Computed values

| compound | space group | functional | result | expt. |
|---|---|---|---|---|
| Co5Pd | No. 12 | r²SCAN | saturation magnetic polarisation J_s 1.64 T; spin polarisation at the Fermi level -67 % | - |
| ScZrAu2Zn2 | No. 164 | r²SCAN | saturation magnetic polarisation J_s 0.093 T; spin polarisation at the Fermi level 27 % | - |
| Ni3IrGa | P21/c | r²SCAN | saturation magnetic polarisation J_s 0.35 T; spin polarisation at the Fermi level -28 % | - |
| Ca6GaGe2 | No. 71 | r²SCAN | saturation magnetic polarisation J_s 0.068 T; spin polarisation at the Fermi level 75 % | - |
| NpBr2F | No. 160 | r2SCAN+rVV10 | saturation magnetic polarisation J_s 0.45 T | - |
| Ba7BiS5 | No. 63 | r2SCAN+rVV10 | saturation magnetic polarisation J_s 0.024 T; spin polarisation at the Fermi level 46 % | - |
| VRhIrZn | No. 216 | r²SCAN | saturation magnetic polarisation J_s 0.22 T; spin polarisation at the Fermi level 97 % | - |
| Sr2PdRhO6 | No. 12 | r²SCAN | saturation magnetic polarisation J_s 0.26 T; spin polarisation at the Fermi level -100 % | - |
| AgCu(SO4)2 | No. 148 | r2SCAN+U | saturation magnetic polarisation J_s 0.17 T | - |
| Sr2CaPtO6 | No. 14 | r²SCAN | saturation magnetic polarisation J_s 0.17 T; spin polarisation at the Fermi level -100 % | - |
| Sc8CoNi2 | No. 12 | r²SCAN | saturation magnetic polarisation J_s 0.009 T; spin polarisation at the Fermi level -22 % | - |
| Y6Ge2C | P21/c | r²SCAN | saturation magnetic polarisation J_s 0.18 T; spin polarisation at the Fermi level -17 % | - |
| ThCo2Ge2 | No. 139 | r²SCAN | saturation magnetic polarisation J_s 0.25 T; spin polarisation at the Fermi level -7 % | - |
| CaEu(CN2)Cl2 | Cm | r²SCAN | saturation magnetic polarisation J_s 0.60 T | - |
| K2TlCeBr6 | P21/c | r2SCAN+U | saturation magnetic polarisation J_s 0.031 T | - |
| FeNiRh2 | No. 119 | r²SCAN | saturation magnetic polarisation J_s 1.21 T; spin polarisation at the Fermi level 16 % | - |
| Li2AcUF8 | I-4 | r2SCAN+U | saturation magnetic polarisation J_s 0.21 T | - |
| NaCe2TaO6 | No. 14 | r2SCAN+U | saturation magnetic polarisation J_s 0.17 T | - |
| Cr7Te8 | No. 12 | r²SCAN | saturation magnetic polarisation J_s 0.83 T; spin polarisation at the Fermi level 100 % | - |
| Nb12AuGa3 | No. 47 | r²SCAN | saturation magnetic polarisation J_s 0.037 T; spin polarisation at the Fermi level 2 % | - |
| Ce4Mo4Al7C3 | No. 2 | r²SCAN | saturation magnetic polarisation J_s 0.095 T; spin polarisation at the Fermi level 29 % | - |
| CrSnTe3 | P21/m | r2SCAN+rVV10 | saturation magnetic polarisation J_s 0.24 T; spin polarisation at the Fermi level 16 % | - |
| V2FeGe | P21/m | r²SCAN | saturation magnetic polarisation J_s 0.50 T; spin polarisation at the Fermi level -13 % | - |
| TiV2 | P63/mmc | r²SCAN | saturation magnetic polarisation J_s 0.24 T; spin polarisation at the Fermi level -41 % | - |
| CoPdIrO6 | No. 163 | r2SCAN+U | saturation magnetic polarisation J_s 0.001 T; spin polarisation at the Fermi level -19 % | - |
| Sn3MoF9 | No. 9 | r2SCAN+U | saturation magnetic polarisation J_s 0.14 T | - |
| YTiSn | P4/nmm | r²SCAN | saturation magnetic polarisation J_s 0.095 T; spin polarisation at the Fermi level -26 % | - |
| Li12Mo5O17 | P-1 | r2SCAN+U | saturation magnetic polarisation J_s 0.037 T | - |
| strontium cobaltite | No. 166 | r2SCAN+U | saturation magnetic polarisation J_s 0.63 T; spin polarisation at the Fermi level -9 % | SrCoO3 (Pm-3m): net moment = 0.5 μB/atom (on a bulk sample) |
| Ni5Cu2Al | I4/mmm | r²SCAN | saturation magnetic polarisation J_s 0.23 T; spin polarisation at the Fermi level -29 % | - |
| Fe3Pd8 | C2/m | r²SCAN | saturation magnetic polarisation J_s 0.90 T; spin polarisation at the Fermi level -50 % | - |
| Sr3Fe2TiO9 | No. 123 | r2SCAN+U | saturation magnetic polarisation J_s 0.54 T; spin polarisation at the Fermi level 92 % | - |